PBE0 run on double perovskite La2MgGeO6, at p = 15 GPa finished: theoretical band-gap energy = 6.75 eV
HSE06 run on FrHCl6 (space group C2/m, no. 12) finished: theoretical band-gap energy = 3.80 eV
r²SCANh run on TlSbF4 (space group C2, no. 5), at the lattice parameters of TlAsF4 finished: theoretical band-gap energy = 4.84 eV
r2SCAN run on LuN (space group Fm-3m) finished: theoretical band-gap energy = 0.20 eV [measured: band gap = 1.6 eV (rock-salt)]
HSE06 run on CaAl2O4 (space group P21) finished: theoretical band-gap energy = 6.01 eV
B1WC run on MoMg3O6 (space group R3, no. 146) finished: theoretical band-gap energy = 3.91 eV
r2SCAN run on Li2CeAlH8 (space group P-1) finished: theoretical band-gap energy = 0.89 eV
HSEsol run on SnCd5Mg18Te24 (space group P2, no. 3) finished: theoretical band-gap energy = 1.58 eV
HSE06 run on SnAs2Te4 (space group R-3m, no. 166) finished: theoretical band-gap energy = 0.42 eV
HSE06 run on BaF3 (space group P21/m) finished: theoretical band-gap energy = 3.36 eV
HSE06 run on InMg2Rb2Br7 (space group I4/mmm, no. 139) finished: theoretical band-gap energy = 4.37 eV
HSE06 run on kesterite SnZnCuAgSe4 finished: theoretical band-gap energy = 0.79 eV [measured: SnZnCuAgSe4 (alloy, I-4): band gap = 1.12 eV (film)]